Computed values

cubic Ni6PtSb (Fm-3m); r2SCAN; magnetic moment at the Ni site: 0.61 μ_B; magnetic moment at the Pt site: 0.27 μ_B
rhombohedral ordered Mg1.5Zn3.5Al (R-3m); r2SCAN; imaginary part of the interband dielectric function at 0.5 eV: 110; imaginary part of the interband dielectric function at 0.75 eV: 93; imaginary part of the interband dielectric function at 1 eV: 95; imaginary part of the interband dielectric function at 1.25 eV: 72; imaginary part of the interband dielectric function at 1.5 eV: 53; imaginary part of the interband dielectric function at 2 eV: 28
tetragonal Mo4SiB (P4/mcc); r2SCAN; abs. cross section per particle volume (small sphere in water, 400–700 nm): 11 μm²/μm³; abs. cross section per particle volume (small sphere in water, 700–1350 nm): 4.3 μm²/μm³
CoNiAu2Sn8 (Pmmm); r2SCAN; density: 9.017 g cm⁻³; mean nearest-neighbor separation: 2.738 Å
monoclinic La8Ni2C (C2/m); r2SCAN; C11: 33.6 GPa; C12: 11.4 GPa; C13: 16.1 GPa; C22: 60.9 GPa; C23: 15.4 GPa; C33: 32.7 GPa
monoclinic KN2 (C2/m); r2SCAN; atomic volume: 18.5 A^3/atom
PtAg2Cu3 (R3m), (11-20) surface, 6.8 Å film; PBEsol; workfunction: 4.57 eV
orthorhombic Fe3Pd (Immm); PET-OMat-S (machine-learned potential); atomic volume: 12.9 A^3/atom [measured: Fe3Pd (Pm-3m): volume = 13.91 Å³/atom (diffraction)]
monoclinic Y8PtIn2 (C2/m); r2SCAN; density of states at the Fermi level: 0.86 per eV per atom
cubic Mg6SnO8 (Fm-3m), Cl_O center, 24e site at (0.24, 0, 0), most favorable growth conditions for the defect; r²SCAN with HSE06 band edges (remark: further charges may be stable; The perfect crystal gains by a distortion that a defect or a carrier set off in another calculation, so it is probably unstable at 0 K, and these numbers are for the undistorted form); ΔEf(q = +1) with the Fermi energy at the VBM: -1.22 eV; ΔEf(q = -1) with the Fermi energy at the VBM: 8.91 eV
hexagonal YbZnIn (P63/mmc); r2SCAN; Yb 5d partial density of states at the Fermi level per eV per Yb atom: 0.50; Yb 4f partial density of states at the Fermi level per eV per Yb atom: 0.95; Zn 3d partial density of states at the Fermi level per eV per Zn atom: 0.011; In 5s partial density of states at the Fermi level per eV per In atom: 0.015; In 5p partial density of states at the Fermi level per eV per In atom: 0.44
(110) tetragonal ReOs2Al3Ge2 surface (P4/mmm); r2SCAN; workfunction: 4.75 eV
monoclinic C9H6N2O3 (P21/c); r²SCAN+rVV10; electron effective mass for density of states calculations: 11 m₀; electron effective density of states (Nc) at 300 K: 9e+20 cm^-3; energy difference between the first and second conduction bands: 0.00 eV; effective mass of holes: 9.3 m₀; hole DOS effective mass: 9.5 m₀; hole effective density of states (Nv) at 300 K: 7.3e+20 cm^-3
Ce3Ga3Ge2O10S3 (P-62c); LAK; formation energy from the elements: -2.42 eV/atom
LaPS (Pnma); r2SCAN; bulk/shear modulus ratio: 1.69; longitudinal sound velocity: 5.24 km s⁻¹; transverse sound velocity: 3.02 km s⁻¹; Debye velocity: 3.35 km s⁻¹; Debye temperature: 349 K; minimum lattice thermal conductivity: 0.77 W/m-K
orthorhombic PbErCuS3 (Cmcm); r2SCAN; atomic volume: 21.3 A^3/atom